CaLa4N4 (#87) by r²SCAN -> number of interstitial electrons per formula unit 0.31
MnSnO3 (Pnma) by r2SCAN+U -> EFG tensor eigenvalue V_zz for Mn -4.51 ×10²¹ V/m², electric field gradient asymmetry η at the manganese nucleus 0.07, magnitude of C_Q(Mn) 36.0 MHz, highest Mn NQR frequency 10.8 MHz, EFG tensor eigenvalue V_zz for Sn 4.95 ×10²¹ V/m², electric field gradient asymmetry η at the tin nucleus 0.22
GdFeO3 (#62) by r2SCAN0 -> formation enthalpy -2.97 eV atom⁻¹; vs experimental value: formation enthalpy = -1370 kJ/mol (compiled experimental thermochemistry)
SiBC2 (#216) by HSE06, on the structure from r2SCAN -> high-frequency dielectric constant (HSE06) 4.47
Ti4RuBi2 (#140) by r²SCAN -> average titanium spin moment with its induced spin polarisation included 0.50 Bohr magnetons
Sb2Te2S (R-3m), Ni on Sb's site, in the growth that favours it most by r2SCAN+rVV10 with HSE06 band edges (remark: further charges may be stable) -> formation energy at the VBM for charge state -1 0.90 eV, formation energy at the VBM for charge state -2 1.52 eV, formation energy at the VBM for charge state -3 1.84 eV
film of ZrO2(001) [P42/nmc] on InGaP2(001) [P-4m2] [zincblende (100)] by r2SCAN+rVV10 -> separation work 0.564 J/m^2, minimum atom–atom distance between film and substrate 1.94 angstrom, interface dipole Δ -0.537 eV
Cs2SnCl5Br (#107) by GGA-PBEsol -> bulk modulus B 11 GPa
MgYAg2 (#225) by PET-OMAD-S (machine-learned potential) -> Hill-averaged shear modulus G_H 21.64 GPa, modulus of elasticity (Hill average) 58.82 GPa, elastic constant C11 91.71 GPa, elastic constant C12 58.63 GPa, elastic constant C44 25.90 GPa, isotropic Poisson ratio (VRH) 0.359
Sr2Au2AsP (P-6m2) by r²SCAN (remark: metallic, and in good metals electrons carry most of the heat) -> Pugh's ductility index (B/G) 1.72, longitudinal sound velocity 3.89 km/s, transverse sound velocity 2.23 km/s, average sound velocity 2.48 km/s, Θ_D 256 K, lower limit of lattice thermal conductivity 0.56 W/m·K
CaMg2N2 (#164) by r2SCAN shifted to the HSE06 gap -> zero-frequency electronic refractive index 2.20, optical permittivity ε_opt 4.85, real refractive index (589 nm) 2.31, Δn (long-wavelength limit) 0.085, birefringence at 589 nm 0.098, Abbe coefficient 15
ZrCoNi2 (#123) by r²SCAN -> ε″ (interband, 0.5 eV) 25, ε″ (interband, 0.75 eV) 21, ε″ (interband, 1 eV) 20, ε″ (interband, 1.25 eV) 23, ε″ (interband, 1.5 eV) 24, ε″ (interband, 2 eV) 51